Simulation summary

Calculations on AgRbS₂SeZr(131) surface [Cmcm] with r2SCAN+rVV10 yield a specific surface energy of 0.49 J m⁻².
With DFT-r2SCAN, we obtain for In₇Sc [Fm3̄m] an ε2^inter(3 eV) of 10 and an ε2^inter(5 eV) of 2.4.
In experiments on W18O49 (P2/m), the volume is 13.16 Å³/atom (diffraction). With BLYP, we obtain for W18O49 [P2/m] an average volume per atom of 13.8 Å³/atom.
Calculations on Se₂SrZr [P6₃/mmc] with SevenNet-l3i5 (machine-learned potential) yield a lowest Γ-point phonon frequency excluding acoustic modes (imaginary reported as negative) of 53.43 cm-1.
With r2SCAN + spin-orbit coupling, we obtain for mobile holes (h⁺) in Al₇N₈Sc [Cm] a Seebeck coefficient S at T = 900 K and doping concentration 1e+18 cm⁻³ of 847 uV/K, a Seebeck coefficient S at T = 900 K and doping concentration 1e+19 cm⁻³ of 649 uV/K, a Seebeck coefficient S at T = 900 K and doping concentration 1e+20 cm⁻³ of 451 uV/K and a Seebeck coefficient S at T = 900 K and doping concentration 1e+21 cm⁻³ of 253 uV/K.
With PBEsol+DMFT at 600 K with a fixed double counting, paramagnetic, we obtain for CoPd₅Te₄ [I222] (double counting: fixed, bands: pbesol, kelvin: 600) a band gap of the paramagnetic state from DMFT of 0.0 eV, a correlation-induced mass enhancement calculated with DMFT of 1.20, an electronic specific heat coefficient γ per formula unit from dynamical mean-field theory of 18.6 mJ/(mol K²), a DMFT long-time local moment along one axis in the paramagnetic state, maximum over sites of 0.30 Bohr magnetons and a maximum root-mean-square z component of the instantaneous local moment in DMFT of 1.45 Bohr magnetons.
With DFT-PBEsol, we obtain for InAl3P2Sb2 [C2] (on the lattice of InGa3P2Sb2) a lowest Γ-point phonon frequency excluding acoustic modes (imaginary reported as negative) of 64.45 cm-1.
Calculations on In₃Rh₄Sn [I4/mmm] with DFT-r2SCAN yield a shortest Rh–In bond length of 2.76 Å and a shortest Rh–Sn bond length of 2.76 Å.
Calculations on Ce2CuAgO2S2 [P21/m] (2 + 2 superlattice) with DFT-PBEsol yield an E_f of -1.95 eV per atom.
With DFT-r2SCAN, we obtain for AgO₅PaSi [C2/c] a conduction-band effective mass along the [101] axis of 17 mₑ.
Calculations on amorphous Sb₅₀P₁₁Se₃₉ with r2SCAN with HSE06's shift (remark: a learned potential made the glass) yield a refractive index at a wavelength of 1550 nm of 4.539.
Calculations on GaNiPdPt [F4̄3m] with DFT-r2SCAN yield a 3d-projected local density of states at the Fermi level per eV per nickel atom of 1.17, a 4d-projected local density of states at the Fermi level per eV per palladium atom of 0.32, a 5d-projected local density of states at the Fermi level per eV per platinum atom of 0.40, a 4s-projected local density of states at the Fermi level per eV per gallium atom of 0.030 and a 4p-projected local density of states at the Fermi level per eV per gallium atom of 0.29.
Calculations on Cu on Ag's site in AgCuAl2Te4 [I-4] (in the growth that favours it most) with r2SCAN+rVV10 with HSE06 band edges yield a formation energy (EF = Eg/2) of -0.01 eV.
With DFT-r2SCAN, we obtain for CHfRu₃ [Pm3̄m] a shear modulus G of 175 GPa, an elastic modulus of 436 GPa, a transverse contraction ratio of 0.25, a ρ of 12.3 g/cm3, a bulk modulus of 285 GPa and an A^U of 0.09.
Calculations on AlAs₂In₄Sb₃ [Imm2] with DFT-PBEsol yield a lowest Γ-point phonon frequency excluding acoustic modes (imaginary reported as negative) of 32.10 cm-1, an average κL at 300 K of 7.328 W/m·K and an average κL at 300 K (isotopically pure) of 7.349 W/m·K.
Calculations on O₄Sc₄Se₄Ti [C2/m] with DFT-r2SCAN yield a n(Se 4p) per atom summed over filled states of 4.7 and an occupied Se 4p band center relative to the valence band maximum of -2.33 eV.
Calculations on BaP₂Si [C2/c] with r2SCAN+rVV10 yield a calculated dE_g^dir/d ln V of 0.36 eV and a bulk modulus of 60.0 GPa.
Calculations on Mn3FeAl4 [P4/mmm] with DFT-PBEsol (remark: without LO-TO splitting) yield a highest optical phonon frequency at Γ of 366 cm-1.
With DFT-r2SCAN, we obtain for filled skutterudite Fe₄P₁₂U an absolute local spin moment on U including SOC of 1.78 Bohr magnetons and a spin contribution to the total magnetic moment with SOC of 1.91 μB per formula unit.
Calculations on AsBTa₄ [P4/mcc] with DFT-r2SCAN yield a 5d-projected local density of states at the Fermi level per eV per tantalum atom of 0.43, a 2p-projected local density of states at the Fermi level per eV per boron atom of 0.074, a 4s-projected local density of states at the Fermi level per eV per arsenic atom of 0.015 and a 4p-projected local density of states at the Fermi level per eV per arsenic atom of 0.094.
With GAM, we obtain for Cu₂InRh(100) surface [I4̄m2] (thickness t = 7.8 Å) (remark: doubtful: it includes the strain energy of another functional's geometry) a specific surface energy of 1.41 J m⁻².
With r2SCAN + spin-orbit coupling, we obtain for holes in Nb2O3 [C2/c] (remark: The undoped crystal's own electrons and holes change the coefficient by 10 μV/K or more up to 10²¹ per cm³ at 300 K, up to 10²¹ at 600 K and up to 10²¹ at 900 K, and the second set's often at heavier doping and lower temperature too. Those values, of which some even have their sign reversed, hang on the overlap, and on giving electrons and holes the same relaxation time. r2SCAN can close a real gap. HSE06 gives these bands no gap) a Seebeck coefficient S at T = 300 K and doping concentration 1e+18 cm⁻³ of 2 uV/K, a Seebeck coefficient S at T = 300 K and doping concentration 1e+19 cm⁻³ of 2 uV/K, a Seebeck coefficient S at T = 300 K and doping concentration 1e+20 cm⁻³ of 1 uV/K and a Seebeck coefficient S at T = 300 K and doping concentration 1e+21 cm⁻³ of -2 uV/K.
Calculations on CaSi₂Th(001) surface [C2/c] with DFT-r2SCAN (remark: on (001)) yield a dissociative adsorption barrier of gas-phase N₂ (r2SCAN) of 0.00 eV.
With r2SCAN+U, we obtain for BMn₃O₅ [Pbam] a largest sphere-integrated spin magnetisation of 4.21 Bohr magnetons and a ΔE (lowest non-altermagnetic order minus lowest altermagnetic order) of -32 meV per magnetic atom.